Simulation summary

With r2SCAN, we obtain for Y2CuAl in Fm-3m a ΔE_hull of 60 meV atom⁻¹, a crystal binding energy relative to isolated atoms of 4.24 eV/atom, a D(EF) of 0.64 per eV per atom, a bare electronic specific heat coefficient γ of 6.08 mJ/(mol K²) and a crystallographic density Dx of 4.91 g/cm³.

Calculations on Ca6Cu2Sn7 in C2/m with r2SCAN yield a heat capacity at constant volume (50 K) of 156 J/(mol K), a heat capacity at constant volume (100 K) of 284 J/(mol K), a heat capacity at constant volume (200 K) of 348 J/(mol K), a heat capacity at constant volume (298 K) of 362 J/(mol K), a heat capacity at constant volume (600 K) of 370 J/(mol K) and a heat capacity at constant volume (1000 K) of 374 J/(mol K).

With a learned potential, quasi-harmonic to first order, at constant pressure, without any electrons' part, on a structure that the potential relaxed and DFT didn't, we obtain for Ca4Ga6O13 in I-43m a constant-pressure heat capacity at room temperature from a machine-learning potential of 432 J/(mol K).

Calculations on TiW2S2Se4 in P3m1 with PBEsol+DMFT yield a Sommerfeld coefficient γ of 3.762 mJ/(mol K²).

With r2SCAN, we obtain for Cu2Pd3Se8 in C2/m a ΔE_hull of 114 meV atom⁻¹, a crystal binding energy relative to isolated atoms of 3.27 eV/atom, a D(EF) of 0.64 per eV per atom, a bare electronic specific heat coefficient γ of 19.6 mJ/(mol K²) and a crystallographic density Dx of 6.57 g/cm³.

With ab initio molecular dynamics (r2SCAN, at a learned potential's melting point), we obtain for DyPdSb in P63mc an enthalpy of fusion from ab initio molecular dynamics of 93.9 kJ/mol, a volume expansion on melting ΔV/Vs of 7.8 %, a volume of the solid at the calculated melting point from ab initio molecular dynamics of 24.56 Å3/atom, a melt density from ab initio molecular dynamics at the calculated melting temperature of 8.17 g/cm³, a mean self-diffusion coefficient D of the liquid at the calculated melting temperature from ab initio molecular dynamics of 2.8 10⁻⁵ cm²/s and an electronic density of states at the Fermi energy, N(EF), in the molten state at the predicted melting temperature (ab initio MD) of 0.45 per eV and atom.

Calculations on Sr3PdGe3 in C2/m with r2SCAN yield a ΔE_hull of 20 meV atom⁻¹, a crystal binding energy relative to isolated atoms of 3.75 eV/atom, a D(EF) of 0.38 per eV per atom, a bare electronic specific heat coefficient γ of 6.30 mJ/(mol K²) and a crystallographic density Dx of 5.23 g/cm³.

Calculations on Ta3CuAl2C in Fd-3m with r2SCAN yield a ΔE_hull of 0.0 meV atom⁻¹, a crystal binding energy relative to isolated atoms of 6.61 eV/atom, a D(EF) of 0.33 per eV per atom, a bare electronic specific heat coefficient γ of 5.39 mJ/(mol K²), a crystallographic density Dx of 11.3 g/cm³ and a formation energy per atom including spin-orbit coupling of -0.536 eV/atom.

Calculations on Tm8Rh5C12 in C2/m with r2SCAN yield a ΔE_hull of 34 meV atom⁻¹, a D(EF) of 0.18 per eV per atom, a bare electronic specific heat coefficient γ of 10.8 mJ/(mol K²) and a crystallographic density Dx of 9.63 g/cm³.

With r2SCAN+U, we obtain for Ba2MnTaO6 in I4/mmm a heat capacity at constant volume (50 K) of 39 J/(mol K), a heat capacity at constant volume (100 K) of 97 J/(mol K), a heat capacity at constant volume (200 K) of 170 J/(mol K), a heat capacity at constant volume (298 K) of 203 J/(mol K), a heat capacity at constant volume (600 K) of 235 J/(mol K) and a heat capacity at constant volume (1000 K) of 244 J/(mol K).

With PBEsol+DMFT, we obtain for BaIrRhP2 in I-4m2 a Sommerfeld coefficient γ of 6.200 mJ/(mol K²).

With PBEsol+DMFT, we obtain for NbMo2S4 in C2/m a Sommerfeld coefficient γ of 6.888 mJ/(mol K²).

Calculations on LuCuSi in P63/mmc with r2SCAN yield a ΔE_hull of 0.0 meV atom⁻¹, a crystal binding energy relative to isolated atoms of 4.98 eV/atom, a D(EF) of 0.34 per eV per atom, a bare electronic specific heat coefficient γ of 2.40 mJ/(mol K²) and a crystallographic density Dx of 8.50 g/cm³.

With r2SCAN, we obtain for RhPtZn in Pm a ΔE_hull of 83 meV atom⁻¹, a crystal binding energy relative to isolated atoms of 4.54 eV/atom, a D(EF) of 0.68 per eV per atom, a bare electronic specific heat coefficient γ of 4.77 mJ/(mol K²), a crystallographic density Dx of 14.3 g/cm³ and a formation energy per atom including spin-orbit coupling of -0.329 eV/atom.

With r2SCAN, we obtain for BaPdInSn in R3m a ΔE_hull of 66 meV atom⁻¹, a crystal binding energy relative to isolated atoms of 3.61 eV/atom, a D(EF) of 0.50 per eV per atom, a bare electronic specific heat coefficient γ of 4.72 mJ/(mol K²), a crystallographic density Dx of 6.71 g/cm³ and a formation energy per atom including spin-orbit coupling of -0.664 eV/atom.

With r2SCAN, we obtain for amorphous Ni-Ta-B-P alloy (31 at.% Ta, 18 at.% B and 7 at.% P, balance Ni) (remark: a learned potential made the glass) a lattice vibrational entropy at room temperature of 3.42 k_B per atom and a phonon zero-point energy of 45.2 meV atom⁻¹.

With PBEsol+DMFT, we obtain for ZrTaNb2N4 in P4mm (remark: doubtful: differences from other cells or methods may come from unequal k-meshes, smearings or other settings) a Sommerfeld coefficient γ of 8.136 mJ/(mol K²).

Calculations on V2O5 in P42/m with r2SCAN+U, harmonic yield a first phononic bandgap edge ratio f_upper/f_lower from r2SCAN+U (1 when there is no gap) of 1.17, a zero-point energy (r2SCAN+U) of 78.5 meV atom⁻¹ and a phonon entropy at 298 K calculated with r²SCAN+U of 124.6 J/(mol K). In experiments on V2O5 (Pmmn), the standard entropy is 131 J/(mol K) (298.15 K, evaluated compilation).

Calculations on Ga4BiSb3 in P-43m with r2SCAN yield a directionally averaged linear coefficient of thermal expansion (CTE) at room temperature of 6.681 ppm/°C, a mode-averaged Grüneisen parameter at room temperature of 0.758, a CP(T = 300 K) of 191.84 J/(mol K) and an entropy S at T = 298.15 K of 316.88 J/(mol K).

Calculations on Li3MgRh2O6 in C2/m with r2SCAN yield a ΔE_hull of 0.0 meV atom⁻¹, a crystal binding energy relative to isolated atoms of 4.64 eV/atom, a D(EF) of 0.36 per eV per atom, a bare electronic specific heat coefficient γ of 10.2 mJ/(mol K²) and a crystallographic density Dx of 5.25 g/cm³.

With r2SCAN, we obtain for TaW5Mo3 in P-1 a ΔE_hull of 17 meV atom⁻¹, a crystal binding energy relative to isolated atoms of 7.24 eV/atom, a D(EF) of 0.37 per eV per atom, a bare electronic specific heat coefficient γ of 7.83 mJ/(mol K²), a crystallographic density Dx of 15.99 g/cm³ and a formation energy per atom including spin-orbit coupling of -0.046 eV/atom.

Calculations on Sr2Pd2As in C2/m with r2SCAN+rVV10 yield a ΔE_hull of 146 meV atom⁻¹, a crystal binding energy relative to isolated atoms of 3.98 eV/atom, a D(EF) of 0.43 per eV per atom, a bare electronic specific heat coefficient γ of 5.10 mJ/(mol K²) and a crystallographic density Dx of 6.06 g/cm³.

Calculations on MgAl2S4 in Cmcm with r2SCAN, quasi-harmonic to first order, at constant pressure, with the electrons' part, if any yield a r2SCAN-calculated heat capacity Cp at room temperature of 148.4 J/(mol K).

With PBEsol+DMFT, we obtain for Ti3Ru2CoAl3 in P-62m a Sommerfeld coefficient γ of 15.300 mJ/(mol K²).